Computed values

YZn in Pm-3m, in the YCd lattice by WC => density of states within about 0.2 eV of the Fermi level 1.133 states/eV per atom, mean Fermi velocity 3.188 10⁵ m/s
IrAu in Pm-3m by r²SCAN => density of states within about 0.2 eV of the Fermi level 1.590 states/eV per atom, mean Fermi velocity 3.631 10⁵ m/s
NaCl-type ScS by revPBE => density of states within about 0.2 eV of the Fermi level 0.503 states/eV per atom, mean Fermi velocity 7.577 10⁵ m/s
α-NiS in P63/mmc by LDA => density of states within about 0.2 eV of the Fermi level 0.608 states/eV per atom, mean Fermi velocity 3.546 10⁵ m/s
LiAl<sub>3</sub> in Pm-3m, in the RhAl<sub>3</sub> lattice by WC => density of states within about 0.2 eV of the Fermi level 0.296 states/eV per atom, mean Fermi velocity 11.84 10⁵ m/s
AgCuAl in F-43m by r²SCAN => density of states within about 0.2 eV of the Fermi level 0.368 states/eV per atom, mean Fermi velocity 11.90 10⁵ m/s, shear modulus (Hill average) 9.05 GPa, Young's modulus (Hill average) 26.32 GPa, elastic constant C11 112.2 GPa, elastic constant C12 88.44 GPa
ZrTa<sub>2</sub>C<sub>3</sub> in P-3m1 by LDA => density of states within about 0.2 eV of the Fermi level 0.295 states/eV per atom
TaAgCo<sub>2</sub> in P4/mmm, in the TaRuCo<sub>2</sub> lattice by LDA (remark: doubtful) => density of states within about 0.2 eV of the Fermi level 0.286 states/eV per atom
LaZn in Pm-3m, 2 GPa by LDA => density of states within about 0.2 eV of the Fermi level 0.947 states/eV per atom, mean Fermi velocity 4.732 10⁵ m/s
gray tin (Sn), ε<sub>biax</sub> = -0.5% in the (001) plane by GGA-PBEsol => density of states within about 0.2 eV of the Fermi level 0.067 states/eV per atom, shear modulus (Hill average) 21.82 GPa, Young's modulus (Hill average) 56.05 GPa, Poisson's ratio (Hill average) 0.284, longitudinal speed of sound in a polycrystal 3.567 km/s, transverse speed of sound in a polycrystal 1.959 km/s [lab value: unstrained Sn (I41/amd): shear modulus = 19 GPa (single crystal), Young's modulus = 45 GPa (293 K), transverse speed of sound = 1.67 km/s (polycrystal, 295 K); unstrained Sn (phase not stated): longitudinal speed of sound = 3.32 km/s (plate (bulk) velocity); unstrained Sn (tetragonal, I41/amd): Poisson's ratio = 0.33 (298 K)]
MgAgSn in F-43m, in the MgCuSn lattice by TPSS => density of states within about 0.2 eV of the Fermi level 0.314 states/eV per atom, mean Fermi velocity 10.95 10⁵ m/s
ScC<sub>2</sub> in P6/mmm, in the ScB<sub>2</sub> lattice by GGA-PBEsol => density of states within about 0.2 eV of the Fermi level 0.516 states/eV per atom, mean Fermi velocity 5.771 10⁵ m/s
AlB2-type ScB<sub>2</sub> in P6/mmm, [11-20], [1-100] shear strain component = +0.75% by LDA => density of states within about 0.2 eV of the Fermi level 0.305 states/eV per atom, mean Fermi velocity 6.044 10⁵ m/s, energy relative to the unstrained cell 0.402 meV/atom, shear stress 1.821 GPa
YP in Fm-3m by rev-vdW-DF2 => density of states within about 0.2 eV of the Fermi level 0.105 states/eV per atom
delta-Ni<sub>2</sub>Al<sub>3</sub> in P-3m1 by GGA-PBE => density of states within about 0.2 eV of the Fermi level 0.262 states/eV per atom
SrPd in Cmcm by WC => density of states within about 0.2 eV of the Fermi level 0.268 states/eV per atom, mean Fermi velocity 3.445 10⁵ m/s
L12 ScPt<sub>3</sub> in Pm-3m, uniaxially strained by +1.5% along [001] by RPBE => density of states within about 0.2 eV of the Fermi level 0.675 states/eV per atom, mean Fermi velocity 3.901 10⁵ m/s
Ti<sub>2</sub>AlN in P6<sub>3</sub>/mmc, -3% biaxial strain in (0001), no Poisson relaxation by BLYP => density of states within about 0.2 eV of the Fermi level 0.469 states/eV per atom, energy relative to the unstrained cell 28.39 meV/atom, mean in-plane stress, positive in tension -11.84 GPa
HfWC in P3m1 by LDA => density of states within about 0.2 eV of the Fermi level 0.399 states/eV per atom, mean Fermi velocity 2.285 10⁵ m/s
CsCl-type RhIn in Pm-3m by r²SCAN+SOC => density of states within about 0.2 eV of the Fermi level 0.594 states/eV per atom, mean Fermi velocity 4.117 10⁵ m/s
D022 NbAl<sub>3</sub> by TPSS => density of states within about 0.2 eV of the Fermi level 0.130 states/eV per atom
VF<sub>2</sub> in Fm-3m by LDA => density of states within about 0.2 eV of the Fermi level 0.660 states/eV per atom, mean Fermi velocity 1.901 10⁵ m/s, spin polarisation near the Fermi level 100 %, largest spin moment on one atom 2.547 μB
HfNb<sub>2</sub>N<sub>3</sub> in I4/mmm by PW91 => density of states within about 0.2 eV of the Fermi level 0.405 states/eV per atom
CsCl-type RuAl by GGA-PBE => density of states within about 0.2 eV of the Fermi level 0.781 states/eV per atom, mean Fermi velocity 5.634 10⁵ m/s, Drude plasma energy (mean over directions) 7.856 eV, resistivity times mean free path, ρλ (mean over directions) 5.536 10⁻¹⁶ Ω m²